{"formula": "orthorhombic CuPt", "sg": "Pmma", "xc": "PBEsol", "density of states within about 0.4 eV of the Fermi level [states/eV per atom]": 1.055}
{"formula": "rhombohedral dititanium nitride", "sg": "R-3m", "xc": "HSE06", "density of states within about 0.2 eV of the Fermi level [states/eV per atom]": 0.577, "mean Fermi velocity [10⁵ m/s]": 4.316}
{"formula": "tetragonal ScAu2Zn2", "sg": "I4/mmm", "xc": "r²SCAN", "permittivity at 633 nm (ε1)": -9.2, "permittivity at 633 nm (ε2)": 15}
{"formula": "Ca2Rh5B4", "sg": "Fmmm", "xc": "r²SCAN", "bulk modulus [GPa]": 171}
{"formula": "MoCrGaC", "sg": "P63mc", "xc": "r²SCAN", "states at the Fermi level per eV per atom of its element (Mo 4d)": 0.72, "states at the Fermi level per eV per atom of its element (Cr 3d)": 0.59, "states at the Fermi level per eV per atom of its element (Ga 4s)": 0.002, "states at the Fermi level per eV per atom of its element (Ga 4p)": 0.078, "states at the Fermi level per eV per atom of its element (C 2p)": 0.036}
{"formula": "trigonal TlYGeCl6", "sg": "P312", "xc": "r2SCAN+rVV10", "mean Bader basin volume (Tl) [Å³]": 32.6, "mean Bader basin volume (Y) [Å³]": 14.0, "mean Bader basin volume (Ge) [Å³]": 16.3, "mean Bader basin volume (Cl) [Å³]": 34.0}
{"formula": "tetragonal Ag2BeSnSe4", "sg": "I-42m", "case": "electron carriers", "xc": "HSE06+SOC", "highest power factor over relaxation time (300 K) [×10¹⁰ W/(m K² s)]": 4.7, "highest power factor over relaxation time (600 K) [×10¹⁰ W/(m K² s)]": 15, "highest power factor over relaxation time (900 K) [×10¹⁰ W/(m K² s)]": 26}
{"formula": "Mg5Rh2Pt", "sg": "Pbam", "case": "neutral Mg vacancy (13-fold site), 32-atom cell, from the pure elements", "xc": "MS-B86bl", "remark": "doubtful: it includes the strain energy of another functional's geometry", "formation energy [eV]": 2.4}
{"formula": "GeVO4", "sg": "Cmmm", "xc": "r2SCAN+U shifted to the HSE06 gap", "refractive index at 589 nm (along a)": 2.27, "refractive index at 589 nm (along b)": 2.41, "refractive index at 589 nm (along c)": 2.47}
{"formula": "ZnSn(SO4)3", "sg": "R3c", "xc": "r²SCAN", "field gradient Vzz (S) [×10²¹ V/m²]": -3.87, "field gradient's asymmetry (S)": 0.44, "quadrupole coupling size (S) [MHz]": 6.49, "highest NQR line (S) [MHz]": 3.35}
{"formula": "orthorhombic CaLu2O4", "sg": "Pnma", "xc": "an estimate of Ce³⁺'s light (PBEsol ΔSCF and a learned potential's force constants)", "estimated Stokes shift of Ce³⁺ [eV]": 0.45, "estimated width of each of Ce³⁺'s two emission bands at 300 K [meV]": 266}
{"formula": "monoclinic Y4AsTeSe2", "sg": "P2/m", "xc": "r2SCAN+rVV10", "interband ε2 (0.5 eV)": 34, "interband ε2 (0.75 eV)": 10, "interband ε2 (1 eV)": 13, "interband ε2 (1.25 eV)": 13, "interband ε2 (1.5 eV)": 6.5, "interband ε2 (2 eV)": 3.0}